## MgAg₆Ga₈ in R-3, No. 148
r2SCAN meta-GGA results
reflectance (450 nm): 77 %
reflectance (550 nm): 76 %
reflectance (633 nm): 75 %
reflectance (650 nm): 75 %

## ZrP in Fm-3m
DFT-LDA results
volume: 17.7 Å³ per atom
experiment: volume 18.30 Å³/atom (diffraction)

## Ba₈SrCaTi₂Nb₄O₂₄ in R-3m, No. 166
r2SCAN meta-GGA results
theoretical band gap: 2.85 eV

## bismuth sulphide in R-3c, No. 167, +1.6% uniaxial strain along [0001], other dimensions held
DFT (PBEsol) results
lowest optical phonon at the zone centre (negative if imaginary): 43.53 cm⁻¹

## SrGeRuO5 in C2/c
r2SCAN meta-GGA results
electrons per atom (filled shells, Ge 4s): 0.5
band centre from the valence band top (filled shells, Ge 4s): -8.63 eV
electrons per atom (filled shells, Ge 4p): 1.0
band centre from the valence band top (filled shells, Ge 4p): -5.56 eV
electrons per atom (filled shells, Ru 4d): 5.9
band centre from the valence band top (filled shells, Ru 4d): -3.51 eV

## Cd6HgSe3Te4 in Imm2, Sb substituting for Te (site 1 of 4), 1 in 8
DFT-LDA results
remark: doubtful: it includes the strain energy of another functional's geometry
substitution energy: 1.51 eV

## W₄TeSe₇ in Cm, No. 8
rVV10 results
shear modulus (Hill average): 32.79 GPa
Young's modulus (Hill average): 80.51 GPa
highest zone-centre vibration of the computed cell: 286.0 cm⁻¹
energy of mixing from WSe2 and WTe2 in the P63/mmc structure: 9.185 meV/atom
Poisson's ratio (Hill average): 0.228
hole mass (harmonic mean over directions): 0.961 m_e

## potassium sulfhydrate in P2₁/m, No. 11, -1.2% biaxial strain in the (001) plane
HSE06+BSE results
refractive index at 589 nm with excitons: 1.952

## In₂SnO₅ in Cmcm, No. 63
r2SCAN meta-GGA results
electron Frohlich coupling: 1.14
electron polaron binding: 74 meV
electron polaron mass: 0.28 m_e
hole Frohlich coupling: 3.05
hole polaron binding: 205 meV

## Sr₆PtAg₂N in P2₁/c, No. 14
r2SCAN meta-GGA results
resistivity times mean free path along worst axis: 41.9 ×10⁻¹⁶ Ω m²

## AgCrF4 in P21/c
r²SCAN+U results
energy above hull: 13 meV/atom
density: 5.08 g/cm³

## MgZrPd₂ in P4/mmm, No. 123
DFT (PBEsol) results
resistivity times mean free path, ρλ (in the basal plane): 9.170 10⁻¹⁶ Ω m²
resistivity times mean free path, ρλ (along c): 8.765 10⁻¹⁶ Ω m²